Simulation summary

Task: estimate the r2SCAN+D3(BJ)-ATM result for CuGeSr [P63/mmc] (+1.6% equibiaxial strain in (11-20), other strain components zero).
Answer: computed band-gap energy 0.00 eV

Task: estimate the G0W0 from HSE06 result for wolframite-type NiO4W (r2SCAN+U relaxed structure).
Answer: computed band-gap energy 4.60 eV
Experimentally, NiO4W (P2/c) has an optical gap of 3.0 eV (from a Tauc plot that assumes an indirect gap, at room temperature, by optical absorption, on a platelet of compacted powder).

Q: What does hybrid DFT (HSE06) give for the (11-20) face of As2IrLa [R-3m] (film 8.1 angstroms in thickness)?
A: The computed band-gap energy is 0.00 eV.

Task: estimate the r2SCAN+rVV10 result for Pb3SSe2 [Pnma].
Answer: computed band-gap energy 0.57 eV

Q: What does hybrid DFT (HSE06) give for AsBi2Rh3 [Cmc21]?
A: The computed band-gap energy is 0.00 eV.

Q: What does r2SCAN+rVV10 give for Br6Rb2Tc [Fm-3m]?
A: The computed band-gap energy is 1.78 eV.

Task: estimate the HLE16 result for PdRb2Se2 [Immm].
Answer: computed band-gap energy 1.15 eV

Q: What does DD-r2SCANH give for BrH phase III (at 1 GPa)?
A: The computed band-gap energy is 7.74 eV.